Simulation summary

According to r²SCAN+D3(BJ), InAlGa2TeSe3 [Cm, no. 8] (-0.8% isotropic strain within the (100) plane) has a volume of 27.3 Å³/atom. According to SG4, MgB2GeN4 [I-42m, no. 121] has a volume of 8.4 Å³/atom. According to vdW-DF-cx, zinc-blende InAs [F-43m, no. 216] has a volume of 28.4 Å³/atom. In the lab, it shows a volume of 27.79 Å³/atom (diffraction). According to r2SCAN meta-GGA, Ba2Zn2O2TeSe [P3m1, no. 156] has a volume of 24.4 Å³/atom. At the r²SCAN+D3(BJ)-ATM level, Cs2RbTlCl4 [I4/mmm, no. 139] (-1% [001] uniaxial strain) shows a volume of 38.0 Å³/atom. According to rev-vdW-DF2, Sn3Si6C [Imm2, no. 44] has a volume of 22.3 Å³/atom. According to r²SCAN+U, Gd2CuMnO6 [P21/m] has a volume of 11.2 Å³/atom. According to r2SCAN meta-GGA, RbLuF4 [Cmcm, no. 63] has a volume of 20.0 Å³/atom.